DFT results

Task: estimate the DFT-PBEsol result for cubic yttrium rhodium carbide YRh$_3$C [Pm$\bar{3}$m].
Answer: bulk modulus B 222 GPa

Q: What does DFT-r2SCAN give for tetragonal intermetallic Hf$_3$In$_4$ [P4/mbm]?
A: The atomic volume is 23.2 Å^3/atom.

Q: What does DFT-r2SCAN give for orthorhombic Cu$_2$ZrSeS$_2$ [Pmma]?
A: The E$_f$ is -0.95 eV per atom.

Task: estimate the r2SCAN+rVV10 result for tetragonal K$_2$TiBrCl$_5$ [I4mm].
Answer: crystal density 2.71 g/cm^3, energy relative to competing phases 4 meV atom⁻¹ and cohesive energy per atom 3.71 eV per atom

Task: estimate the DFT-HSE06 result for hexagonal caesium platinide [P6$_3$/mmc].
Answer: computed smallest direct band-gap energy E$_g$,dir 2.59 eV

Task: estimate the DD-r2SCANH result for KB2H7 [P212121].
Answer: computed bandgap energy 10.49 eV

Task: estimate the r2SCAN+rVV10 result for tetragonal niobium selenide Nb$_2$Se [P4/nmm].
Answer: E$_f$ -0.63 eV per atom

Q: What does DFT-PBE give for PaRh6As4 [P-6m2]?
A: The E$_f$ is -0.60 eV per atom.

Task: estimate the DFT-r2SCAN result for orthorhombic BaPb(CO$_3$)$_2$ [Pmn2$_1$].
Answer: total magnetic moment per atom 0.00 μB/atom

Q: What does PBE+D3(BJ) give for a (11$\bar{2}$0) slab of rhombohedral indium gallium phosphide In$_4$GaP$_5$ [R3m] (4.2 Å thick layer)?
A: The surface electron affinity is 3.73 eV.

Task: estimate the PET-OMAD, anharmonic (SCPH) (on a structure that the potential relaxed and DFT didn't) result for rhombohedral lithium calcium iodide LiCaI$_3$ [R$\bar{3}$c] (temperature: 300).
Answer: lowest static phonon frequency in the supercell at 300 K (SCPH, machine-learned potential) -43 1/cm, static frequency of the softest cell-doubling mode at 300 K (SCPH, machine-learned potential) -30 1/cm and lattice anharmonicity σ from SCPH calculations at 300 K with a machine-learned force field 0.58

Q: What does r2SCAN+rVV10 give for CsTlI3 [Cmcm]?
A: The atomic volume is 43.4 Å^3/atom.

Task: estimate the DFT-r2SCAN result for a 2D slab of ZrVSe$_2$Te$_2$.
Answer: computed bandgap energy 0.00 eV

Task: estimate the r2SCAN+rVV10 result for RbTaS3 [Pnma].
Answer: atomic volume 24.5 Å^3/atom

Task: estimate the DFT-r2SCAN result for orthorhombic intermetallic La$_2$Pt [Pnma].
Answer: modulus of rigidity (G) 15 GPa and Young's modulus 42 GPa

Task: estimate the DFT-PBEsol result for hieratite (potassium silicofluoride).
Answer: G$_{VRH}$ 10.93 GPa, Young's modulus E in the Hill approximation 28.27 GPa, elastic tensor component C$_{11}$ 36.17 GPa, elastic tensor component C$_{12}$ 16.05 GPa and elastic tensor component C$_{44}$ 11.55 GPa

Task: estimate the r2SCAN+U result for monoclinic Al$_2$CrI$_2$Cl$_8$ [C2/m].
Answer: crystal density 2.41 g/cm^3 and energy relative to competing phases 64 meV atom⁻¹

Q: What does PET-OMAD-S (machine-learned potential) give for InGaN2 [R3m] (+1% uniaxial strain along [0001])?
A: The strain energy is 1.112 meV atom⁻¹ and the longitudinal stress in uniaxial tension (+) or compression (−) is 2.637 GPa.

In experiments on unstrained Ti2AlC (MAX phase, P63/mmc), the band gap is 0 eV (a metal, no gap).
Task: estimate the DFT (LDA) result for Ti2AlC MAX phase [P63/mmc] (-1.5% biaxial strain in the (0001) plane).
Answer: computed bandgap energy 0.00 eV

Q: What does DFT-r2SCAN give for monoclinic cesium sodium lithium chloride CsNaLi$_3$Cl$_5$ [Pm]?
A: The crystal density is 2.40 g/cm^3, the energy relative to competing phases is 33 meV atom⁻¹ and the cohesive energy per atom is 3.39 eV per atom.

Q: What does DFT-r2SCAN give for cubic intermetallic HfZn$_3$ [Pm$\bar{3}$m]?
A: The total magnetic moment per atom is 0.00 μB/atom.

Q: What does DFT-r2SCAN give for a (100) slab of orthorhombic intermetallic CoFe [Cmmm] (5.6 Å thick layer)?
A: The E$_{vac}$ − E$_F$ is 3.91 eV.

Q: What does r2SCAN+D4 give for triclinic S$_4$O$_5$F$_8$ [P1]?
A: The total magnetic moment per atom is 0.00 μB/atom.

Q: What does r2SCAN+rVV10 give for Tl2(C3H6)(B12H12) [R3]?
A: The atomic volume is 9.3 Å^3/atom.

Experiment gives MnRhAs (P-62m) an ordered moment of 3.55 μB (for Mn, roughly, at 6 K, by neutron diffraction).
Task: estimate the DFT-r2SCAN result for hexagonal manganese rhodium arsenide MnRhAs [P$\bar{6}$2m].
Answer: largest site-resolved magnetic moment 3.94 Bohr magnetons, volume magnetization μ$_{0M}$ 0.00 T, Fermi-level spin polarization magnitude 0.0 % and energy by which FM order is favored over the best competing order -15 meV per magnetic atom

Q: What does r2SCAN+U give for monoclinic manganese(II) tellurite [Cc]?
A: The atomic volume is 15.6 Å^3/atom.

Task: estimate the DFT-PBE result for CuS [P63/mmc].
Answer: electronic density of states near the Fermi level (within about 0.2 eV) 0.756 states/eV per atom and mean magnitude of the group velocity on the Fermi surface 4.391 10⁵ m/s

Task: estimate the DFT-r2SCAN result for orthorhombic intermetallic Pt$_6$HgIn$_5$ [Imm2].
Answer: E$_f$ -0.54 eV per atom

Experimentally, KBiSe2 (R-3m) has a volume of 30.22 Å³/atom (298 K, diffraction).
Q: What does r2SCAN+rVV10 give for α-NaFeO2-type KBiSe$_2$?
A: The atomic volume is 30.0 Å^3/atom.

Q: What does DFT-r2SCAN give for hexagonal intermetallic ThNiCu [P6$_3$/mmc]?
A: The crystal density is 10.51 g/cm^3, the energy relative to competing phases is 16 meV atom⁻¹, the cohesive energy per atom is 5.12 eV per atom and the density of states at the Fermi level is 0.63 per eV per atom.

Measurements on ZrN (Fm-3m) at ambient pressure find a bulk modulus of 248 GPa.
Q: What does PET-OMAD-S (machine-learned potential) give for rock-salt zirconium mononitride (pressure: 10 GPa)?
A: The bulk modulus B is 283 GPa.

Experimentally, NbC0.5 (alloy, rhombic) has a Debye temperature of 662 K (calorimetric).
Task: estimate the DFT-r2SCAN result for trigonal niobium subcarbide [P$\bar{3}$m1].
Answer: in-plane ρλ product 26.98 10⁻¹⁶ Ω m², ρ$_{0λ}$ along c 22.90 10⁻¹⁶ Ω m², Poisson's ratio from the Hill-averaged bulk and shear moduli 0.306, polycrystalline longitudinal sound velocity 6.926 km s⁻¹, polycrystalline transverse sound velocity 3.661 km s⁻¹ and elastic Debye temperature θ$_D$ 504.1 K